Calculated properties

formula, space group, observed, functional, bulk elastic modulus [GPa]
barium rhodate (BaRhO3), "Pnma, #62", -, DFT-PBEsol, 77
In11Cs8I, "R-3c, #167", -, r²SCAN+rVV10, 13
Mg2SrF6, "P-31m, #162", -, DFT-r2SCAN, 74
CuRhTi6, "I4/mmm, #139", -, PET-MAD-S 1.6 (machine-learned potential), 119
CuNi2Co, "R3m, #160", -, DFT-r2SCAN, 204
Ti4ZnC2Bi, "P-6m2, #187", -, DFT-r2SCAN, 126
Zr2Te4O11Br2, P-1, -, r²SCAN+rVV10, 38
Ca2AsI, R-3m, -, PET-OMAD-S (machine-learned potential), 30
Co3Ni7, C2/m, -, PET-OMat-S (machine-learned potential), 191
ScCr6Si6, P6/mmm, -, DFT-r2SCAN, 205
NbFe6P4, P-6m2, -, DFT-r2SCAN, 163
AlGaP2, "P-4m2, #115", -, DFT-r2SCAN, 89
AlCrVC, "P63mc, #186", "AlCrVC (MAX 211, P63/mmc): bulk modulus 219 GPa (anvil cell compression)", DFT-r2SCAN, 160
AgPd3, "Cmmm, #65", -, DFT-r2SCAN, 160
cupric selenite (CuSeO3), "C2/m, #12", -, r²SCAN+rVV10, 36
La4CO3, "Cmmm, #65", -, DFT-r2SCAN, 123
CuMoBa2N, "P4/mmm, #123", -, MACE-MPA-0 (machine-learned potential), 45
Ba2SrCaS4, P2/m, -, DFT-PBEsol, 51
rhombohedral Bi2Se3, R-3m, "bulk modulus 32.9 GPa (powder, equation-of-state fit)", r²SCAN+D4, 31
Pb2SrTe3, "P-3m1, #164", -, SOGGA, 43
CaCuAl3, I4mm, -, DFT-r2SCAN, 74
Y4SiAsS2, "P2/m, #10", -, DFT-r2SCAN, 82
LaMgAuGa2, Imm2, -, DFT-r2SCAN, 78
Y3Fe4Ni2Ge6, I4/mmm, -, DFT-r2SCAN, 117
pyrochlore Lu2V2O7, Fd-3m, -, DFT-r2SCAN, 219
Ag5Rh, "P4/mmm, #123", -, SevenNet-l3i5 (machine-learned potential), 121
SnPtPr, "P-62m, #189", -, DFT-r2SCAN, 107
Po3Se2S4, "P1, #1", -, PET-MAD-S 1.6+D3(BJ) (machine-learned potential), 25
Sc4GeS2, "Cmcm, #63", -, DFT-r2SCAN, 95
ScLaSi, "P4/nmm, #129", -, DFT-r2SCAN, 65
SrNiF6, R-3, -, DFT-PBEsol, 26
AuNiTaTi, "P4mm, #99", -, DFT-PBEsol, 194